DFT results

TlNbO4 (P2/c) by an optimally tuned hybrid (PBE-based, with a spin-orbit correction) => calculated excess of the least direct gap over the band gap, by the optimally tuned hybrid 0.13 eV
CaPd5 (P6/mmm) by DFT-PBE => magnetic moment 0.00 μB/atom
Lu4PbC2Sb (P6_3/mmc) by r²SCAN+rVV10 => magnetic moment 0.00 μB/atom
RbTlNi3S4 (Cmmm) by r²SCAN+rVV10 => density 5.26 g/cm³, energy above competing phases 8 meV/atom, cohesive energy 4.03 eV/atom
FeCo2Be (Fm-3m) by DFT-r2SCAN => density 7.55 g/cm³, energy above competing phases 54 meV/atom, cohesive energy 4.63 eV/atom, states at Fermi level 0.63 per eV per atom
LiCo2 (Fd-3m) by DFT-PBE => largest atomic moment 1.69 μB, magnetisation 0.96 T, size of the spin polarisation at Fermi level 65 %, lead of parallel spins over the best other order 108.6 meV per magnetic atom
ordered CdS0.5Se0.5 (P-4m2), +1% uniaxial strain along [001] by DFT-PBEsol (remark: without LO-TO splitting) => highest zone-center phonon 251 cm-1
brannerite-type magnesium metavanadate by the Bethe-Salpeter equation (on r²SCAN's bands) => binding energy of the lowest singlet exciton by the Bethe-Salpeter equation 0.943 eV, total oscillator strength of the first bright exciton 0.29 per nm³, best-polarised oscillator strength of the first bright exciton 0.9 per nm³, height of the lowest singlet exciton above the lowest triplet 400.8 meV
CaLu2Te2Br4 (C2/m) by DFT-HSE06 => calculated band gap 2.58 eV
YNiC2 (Amm2) by DFT-r2SCAN => volume 12.1 Å³/atom
CuAu-ordered Ga0.5Al0.5As (P-4m2), -3.6% uniaxial strain along [001] by PBE+D3(BJ) => energy relative to the unstrained cell 6.701 meV/atom, uniaxial stress, positive in tension -2.479 GPa
ordered MnSi0.5Ge0.5 (P2_1), (100) surface, 4.6 Å film by DFT-PBEsol => mean distance to the nearest neighbour 2.381 Å, distance between the film's outermost nuclei 3.258 Å, shortest distance between two atoms 2.332 Å
LaScS3 (Pnma) by DFT-PBE => formation energy -2.07 eV/atom
Ti2Ta (I4/mmm) by DFT-PBE => density 8.72 g/cm³, energy above competing phases 94 meV/atom, cohesive energy 6.14 eV/atom, states at Fermi level 2.13 per eV per atom
LaIr3B2 (P6/mmm) by DFT-r2SCAN => formation energy -0.70 eV/atom
t-hafnium oxide, (100) surface, 10.7 Å film by HSE06@PBE => calculated band gap 5.45 eV [measured: bulk HfO2 (amorphous): band gap = 5.7 eV (electron energy loss spectroscopy)]
KLiCdO2 (Pnma) by a learned potential, harmonic, on a structure that the potential relaxed and DFT didn't => lowest optical phonon at Γ (negative if imaginary) by a learned potential 47 cm⁻¹, highest phonon at Γ without the LO shift by a learned potential 562 cm⁻¹, lowest phonon among the waves that double the cell (negative if imaginary) by a learned potential 3 cm⁻¹, most imaginary phonon (negative, or 0 if there is none) by a learned potential 0 cm⁻¹, top of the phonon spectrum by a learned potential 614 cm⁻¹, mean phonon frequency by a learned potential 269 cm⁻¹
defect chalcopyrite zinc aluminum selenide by DFT-PBE => magnetic moment 0.00 μB/atom
Ag2Mo3O10 (Fmm2) by DFT-r2SCAN => formation energy -1.64 eV/atom
YPt2Ga2 (I4/mmm) by DFT-PBE => formation energy -0.91 eV/atom
Zr2GeSb3 (P-4m2) by DFT-r2SCAN => magnetic moment 0.00 μB/atom
protactinium tetrabromide (PaBr4) (I4_1/amd) by DFT-r2SCAN => density 5.69 g/cm³, energy above competing phases 10 meV/atom, cohesive energy 4.05 eV/atom [measured: density = 5.9 g/cm³ (298 K)]
TaPdPt2 (Pmmn) by r²SCAN+rVV10 => formation energy -0.73 eV/atom
NaNi2S3 (R-3m) by DFT-HSE06 => calculated least direct gap 1.38 eV
Mn(BF4)F (I-4) by r²SCAN+U => calculated least direct gap 5.32 eV
KHSe (R3m) by r²SCAN+rVV10 => density 2.65 g/cm³, energy above competing phases -71 meV/atom, cohesive energy 2.81 eV/atom
TiAlO3 (R3c), (11-20) surface, 9.8 Å film by DFT (LDA) => mean distance to the nearest neighbour 1.852 Å, distance between the film's outermost nuclei 9.082 Å, shortest distance between two atoms 1.772 Å
rubidium lithium molybdate (RbLiMoO4) (Pc) by r²SCAN, static, by perturbation theory => powder's static d 1.16 pm/V, static d for like polarisations in the best direction 1.62 pm/V
Cd4MnSe5 (I-4) by r²SCAN+rVV10 => largest atomic moment 4.29 μB, magnetisation 0.00 T, lead of parallel spins over the best other order -4 meV per magnetic atom
rock-salt zinc sulfide by DFT-PBEsol => volume 15.8 Å³/atom [measured: ZnS (10-layer polytype, P63mc): volume = 19.76 Å³/atom (diffraction)]
Ba3Er2O6 (Cmcm) by DFT-HSE06 => density 6.96 g/cm³, energy above competing phases 32 meV/atom
SrZnIn (P6_3/mmc) by DFT-r2SCAN => density 5.42 g/cm³, energy above competing phases 29 meV/atom, cohesive energy 2.31 eV/atom, states at Fermi level 0.49 per eV per atom